r2SCAN run on rhombohedral MgNi4O8 in R-3m finished: shear modulus G = 72 GPa, modulus of elasticity = 180 GPa
r2SCAN run on VPd2Au in I4/mmm finished: shear modulus G = 73 GPa, modulus of elasticity = 191 GPa
r2SCAN run on orthorhombic neodymium gallate finished: shear modulus G = 89.8 GPa, modulus of elasticity = 232 GPa, Poisson ratio = 0.29, mass density = 7.52 g/cc, K = 185 GPa, A_U = 0.22; vs measured: shear modulus 92.4 GPa (77 K, ultrasonic elastic constants), density 7.57 g/cm³ (orthorhombic, single crystal), bulk modulus 190 GPa (77 K, ultrasonic elastic constants)
r2SCAN run on monoclinic IrZn4 in C2/c finished: shear modulus G = 54.0 GPa, modulus of elasticity = 143 GPa, Poisson ratio = 0.33, mass density = 11 g/cc, K = 137 GPa, A_U = 0.35
r2SCAN run on tetragonal KAg2PS4 in I-42m finished: shear modulus G = 14.9 GPa, modulus of elasticity = 39.9 GPa, Poisson ratio = 0.34, mass density = 3.79 g/cc, K = 38.0 GPa, A_U = 1.1
r2SCAN run on rhombohedral Ag3MoO3F3 in R3 finished: shear modulus G = 10.9 GPa, modulus of elasticity = 31.0 GPa, Poisson ratio = 0.42, mass density = 6.28 g/cc, K = 52.2 GPa, A_U = 1.7
r2SCAN run on tetragonal CaGeN2 in I-42d finished: shear modulus G = 54.7 GPa, modulus of elasticity = 143 GPa, Poisson ratio = 0.31, mass density = 4.45 g/cc, K = 111 GPa, A_U = 4.3
r²SCAN+U run on ZnV2O4 in I41/a finished: shear modulus G = 71.7 GPa, modulus of elasticity = 191 GPa, Poisson ratio = 0.33, mass density = 5.16 g/cc, K = 188 GPa, A_U = 0.20; vs measured: ZnV2O4 (Fd-3m): density 5100 kg/m³
r2SCAN run on tetragonal Ta5Rh4Pt in P4/mmm finished: shear modulus G = 94.7 GPa, modulus of elasticity = 253 GPa, Poisson ratio = 0.34, mass density = 16 g/cc, K = 258 GPa, A_U = 1.5
r2SCAN run on monoclinic Sc6CO2N2 in C2/m finished: shear modulus G = 117 GPa, modulus of elasticity = 282 GPa, Poisson ratio = 0.21, mass density = 4.08 g/cc, K = 161 GPa, A_U = 0.07
r²SCAN+U run on tetragonal Gd2MoO6 in I41/acd finished: shear modulus G = 48 GPa, modulus of elasticity = 128 GPa
r2SCAN run on tetragonal NiRhCu2 in P4mm finished: shear modulus G = 74.0 GPa, modulus of elasticity = 197 GPa, Poisson ratio = 0.33, mass density = 10 g/cc, K = 193 GPa, A_U = 2.0
r2SCAN run on tetragonal Ba2Pt4AgGa3 in P-4m2 finished: shear modulus G = 16.4 GPa, modulus of elasticity = 46.6 GPa, Poisson ratio = 0.42, mass density = 10.7 g/cc, K = 93.9 GPa, A_U = 3.6
r2SCAN run on orthorhombic ScGa in Cmcm finished: shear modulus G = 52 GPa, modulus of elasticity = 129 GPa
r2SCAN run on tetragonal Sr2PtN2 in I4/mmm finished: shear modulus G = 43.2 GPa, modulus of elasticity = 109 GPa, Poisson ratio = 0.27, mass density = 6.94 g/cc, K = 76.3 GPa, A_U = 0.56
r2SCAN run on monoclinic MgAg2Zn2 in C2/m finished: shear modulus G = 21.3 GPa, modulus of elasticity = 58.9 GPa, Poisson ratio = 0.38, mass density = 7.61 g/cc, K = 84.7 GPa, A_U = 21